1. Mg4ZnCdO6 (space group C2/m): vdW-DF2 cell volume per atom 10.8 Å3/atom
2. SrAgSCl (space group R-3m): r2SCAN+rVV10 cell volume per atom 24.8 Å3/atom
3. BaScPuO6 (space group P-31c): DFT (r2SCAN) cell volume per atom 16.6 Å3/atom
4. Cs3Cd2MnF9 (space group P-3m1): r2SCAN+U cell volume per atom 17.3 Å3/atom
5. Co3Ni2Pt (space group Cmmm): DFT (r2SCAN) cell volume per atom 11.6 Å3/atom
6. ZnGaAlS4 (space group I-4), under 2 GPa: DFT-LDA cell volume per atom 19.1 Å3/atom
7. chalcopyrite cadmium germanium diphosphide (space group I-42d): hybrid DFT (HSE06) cell volume per atom 22.5 Å3/atom; vs measured: volume 22.15 Å³/atom (diffraction)
8. Y6Ge3Se2S (space group C2/m): DFT (r2SCAN) cell volume per atom 24.6 Å3/atom